First-principles data

Q: What does HSE06 give for La1 N1 O5 Ta2 (Pc, no. 7)?
A: The calculated bandgap energy is 3.54 eV.

Task: estimate the r2SCAN result for Al2 Ga1 P3 (P3m1, no. 156).
Answer: calculated bandgap energy 1.87 eV

Task: estimate the HSE06 result for Ag3 F8 Pd1 (C222, no. 21).
Answer: calculated bandgap energy 0.00 eV

Task: estimate the HSE06 result for SrPdIrO6 (P-31c).
Answer: calculated bandgap energy 1.88 eV

Q: What does r²SCANh give for CaSnO3 (Cmcm)?
A: The calculated bandgap energy is 4.19 eV.
In experiments on CaSnO3 (Pnma), the band gap is 4.6 eV (powder, diffuse reflectance).

Task: estimate the HISS result for Ge1 Se1 Sn1 Te1 (Cc, no. 9).
Answer: calculated bandgap energy 0.39 eV

Task: estimate the HSE06 result for PON (phosphoryl nitride) (Cc, no. 9).
Answer: calculated bandgap energy 6.36 eV

Q: What does GW (G₀W₀@HSE06) give for delafossite silver aluminium oxide (R-3m, no. 166) (ε_biax = +1.5% in the (10-10) plane, all other strains zero)?
A: The calculated bandgap energy is 3.07 eV.
In experiments on unstrained AgAlO2 (3-layer polytype, R-3m), the band gap is 3.2 eV (powder, diffuse reflectance).